First-principles data

| crystal | space group | system | functional | remark | result | observed |
|---|---|---|---|---|---|---|
| Ag3InSnBi | R3, No. 146 | shear strain of +3% between the [0001] and [1-100] directions | LDA | - | mean density of states in a window of roughly ±0.2 eV centred on EF 0.363 states/eV per atom | - |
| HfZrO | P3m1, No. 156 | shear strain of +1.2% between the [0001] and [1-100] directions | r2SCAN+D3(BJ) | - | mean density of states in a window of roughly ±0.2 eV centred on EF 0.244 states/eV per atom; mean Fermi velocity ⟨vF⟩ 6.237 10⁵ m/s; ħω_p (directional average) 4.250 eV; directionally averaged resistivity–mean free path product 18.65 10⁻¹⁶ Ω m²; strain-induced change in total energy 0.808 meV atom⁻¹; σ_shear 1.381 GPa | - |
| SrBaBi | I4/mmm, No. 139 | at the lattice parameters of SrBaSb | r²SCAN | - | mean density of states in a window of roughly ±0.2 eV centred on EF 0.359 states/eV per atom | - |
| YbIr | Pm-3m | - | r2SCAN+SOC | doubtful | mean density of states in a window of roughly ±0.2 eV centred on EF 5.740 states/eV per atom | - |
| MnGa4 | Im-3m, No. 229 | - | HISS | not the ground state | mean density of states in a window of roughly ±0.2 eV centred on EF 0.330 states/eV per atom; spin polarization P close to the Fermi level 21.30 %; maximum atom-resolved spin moment 3.147 μB | ordered moment 0.8 μB (cubic PtHg4 type, for Mn, 1.5 K, neutron powder diffraction) |
| Ag2ZnPbTe4 | I-42m, No. 121 | under 2 GPa pressure | r²SCAN | - | mean density of states in a window of roughly ±0.2 eV centred on EF 0.267 states/eV per atom | - |
| A15 Zr3Sn | Pm-3n, No. 223 | - | HSE06 | - | mean density of states in a window of roughly ±0.2 eV centred on EF 1.130 states/eV per atom; polycrystalline shear modulus in the Voigt-Reuss-Hill approximation 39.04 GPa; Hill-averaged Young's modulus 104.5 GPa; elastic modulus C11 190.3 GPa; elastic modulus C12 66.68 GPa; elastic modulus C44 28.45 GPa | - |
| ordered Sn2BTe0.5Se0.5 | P-6m2, No. 187 | at the lattice parameters of Sn4C2TeSe | PBEsol | - | mean density of states in a window of roughly ±0.2 eV centred on EF 0.324 states/eV per atom | - |
| RhPt | P4/nmm, No. 129 | - | OFR2 | - | mean density of states in a window of roughly ±0.2 eV centred on EF 1.542 states/eV per atom; mean Fermi velocity ⟨vF⟩ 3.566 10⁵ m/s | - |
| BaRuN3 | Pmc2_1, No. 26 | - | LAK | - | mean density of states in a window of roughly ±0.2 eV centred on EF 0.214 states/eV per atom | - |
| CuSi | Immm | - | PBEsol+D3(BJ) | - | mean density of states in a window of roughly ±0.2 eV centred on EF 0.255 states/eV per atom; mean Fermi velocity ⟨vF⟩ 8.280 10⁵ m/s | - |
| NbPt | Pmma, No. 51 | shear strain of +5.4% between the [010] and [001] directions | PBEsol | - | mean density of states in a window of roughly ±0.2 eV centred on EF 0.858 states/eV per atom; mean Fermi velocity ⟨vF⟩ 4.005 10⁵ m/s; strain-induced change in total energy 11.60 meV atom⁻¹; σ_shear 4.181 GPa | - |
| Sc3PtO | Pm-3m | - | HISS | - | mean density of states in a window of roughly ±0.2 eV centred on EF 0.830 states/eV per atom | - |
| Co3CuNi4 | Cm, No. 8 | -1.5% biaxial strain parallel to (001) | PBEsol | - | mean density of states in a window of roughly ±0.2 eV centred on EF 1.122 states/eV per atom; spin polarization P close to the Fermi level -71.19 %; maximum atom-resolved spin moment 1.707 μB; strain-induced change in total energy 6.990 meV atom⁻¹; average in-plane stress (σxx + σyy)/2 (tensile > 0) -7.356 GPa | - |
| Zr2WSi2 | P4/mbm, No. 127 | - | mBEEF | - | mean density of states in a window of roughly ±0.2 eV centred on EF 0.328 states/eV per atom | - |
| Zr3NbN4 | R-3m, No. 166 | (11-20) surface, slab thickness = 6.4 Å | r²SCAN | - | mean density of states in a window of roughly ±0.2 eV centred on EF 0.488 states/eV per atom | - |
| Pd2Pt2Al | I4/mmm, No. 139 | +2% [100] uniaxial strain | MS-PBEl | - | mean density of states in a window of roughly ±0.2 eV centred on EF 1.000 states/eV per atom | - |
| Hf3IrAu2Al3 | P-62m, No. 189 | under 12 GPa pressure | vdW-DF2 | - | mean density of states in a window of roughly ±0.2 eV centred on EF 0.485 states/eV per atom | - |
| Ti4CSb2N | P-3m1, No. 164 | - | PBEsol | - | mean density of states in a window of roughly ±0.2 eV centred on EF 0.587 states/eV per atom | - |
| Cu3Ag | P-6m2, No. 187 | - | TM | doubtful: the cell isn't fully relaxed | mean density of states in a window of roughly ±0.2 eV centred on EF 0.315 states/eV per atom; mean Fermi velocity ⟨vF⟩ 10.36 10⁵ m/s | - |
| WPt4 | I4/m | - | SCAN | - | mean density of states in a window of roughly ±0.2 eV centred on EF 0.859 states/eV per atom | - |
| TiFe2Rh | F-43m, No. 216 | - | PBEsol | - | mean density of states in a window of roughly ±0.2 eV centred on EF 0.480 states/eV per atom; mean Fermi velocity ⟨vF⟩ 2.731 10⁵ m/s; spin polarization P close to the Fermi level -48.10 %; polycrystalline shear modulus in the Voigt-Reuss-Hill approximation 87.14 GPa; Hill-averaged Young's modulus 230.1 GPa; elastic modulus C11 309.2 GPa | - |
| ZrIr2In | I4/mmm, No. 139 | (100) surface, slab thickness = 4.3 Å | HSE06 | doubtful | mean density of states in a window of roughly ±0.2 eV centred on EF 0.502 states/eV per atom | - |
| ScCoPdIn | F-43m | - | PBEsol | - | mean density of states in a window of roughly ±0.2 eV centred on EF 0.555 states/eV per atom; mean Fermi velocity ⟨vF⟩ 4.149 10⁵ m/s; spin polarization P close to the Fermi level -1.84 %; polycrystalline shear modulus in the Voigt-Reuss-Hill approximation 50.73 GPa; Hill-averaged Young's modulus 135.1 GPa; maximum atom-resolved spin moment 0.877 μB | - |